Computed values

[r²SCAN+U] LaCu3Co4O12 (Im-3): compression modulus = 240 GPa
[DFT-r2SCAN] NbSi2N4 (#194): compression modulus = 106 GPa
[DFT-r2SCAN] Al3Au4Zr (#166): compression modulus = 138 GPa
[DFT-PBEsol] CsCl-type RhHf: compression modulus = 194 GPa
[DFT-r2SCAN] IrCoTiMg (#216): compression modulus = 159 GPa
[PET-OMat-S (machine-learned potential)] Mo3Nb2Ta (#65): compression modulus = 214 GPa
[MACE-MPA-0 (machine-learned potential)] Ru2Rh3Al5 (P4/mmm): compression modulus = 202 GPa
[r²SCAN+rVV10] Ga2EuTe4 (#66): compression modulus = 30 GPa
[DFT-r2SCAN] VCrAl (I4mm): compression modulus = 120 GPa
[DFT-r2SCAN] Sc3Te2 (#62): compression modulus = 75 GPa
[r²SCAN+rVV10] GaY3S (#63): compression modulus = 73 GPa
[DFT-r2SCAN] Sr2NiPdH6 (Fm-3m): compression modulus = 85 GPa
[DFT-r2SCAN] Zr3YN4 (#186): compression modulus = 233 GPa
[r²SCAN+U] CoRbF3 (#63): compression modulus = 65 GPa [measured: CoRbF3 (cubic perovskite, Pm-3m): bulk modulus = 80.13 GPa (295 K, adiabatic, from single-crystal elastic constants, ultrasonic pulse)]
[DFT-r2SCAN] ZnBa2TeO6 (#225): compression modulus = 133 GPa [measured: ZnBa2TeO6 (12-layer polytype, R-3m): bulk modulus = 108 GPa (powder, synchrotron X-ray diffraction in a diamond anvil cell with neon)]
[DFT-r2SCAN] V4C2AsS (#187): compression modulus = 213 GPa
[DFT-r2SCAN] cubic Laves phase Al2Gd: compression modulus = 82 GPa [measured: bulk modulus = 75.3 GPa]
[MACE-MPA-0+D3(BJ) (machine-learned potential)] Ta4Ir5Bi5 (I-4): compression modulus = 113 GPa
[DFT-r2SCAN] InCuTi (#194): compression modulus = 112 GPa
[DFT-r2SCAN] Ni3In2Sn (P6/mmm): compression modulus = 122 GPa
[MACE-MPA-0 (machine-learned potential)] Sr2Ba2P2O (#139): compression modulus = 49 GPa
[r²SCAN+rVV10] Y8Si3AsTe3 (#166): compression modulus = 63 GPa
[DFT-r2SCAN] ordered In0.5Ga0.5N (#26): compression modulus = 165 GPa
[DFT-r2SCAN] Au3AgZr4 (#99): compression modulus = 133 GPa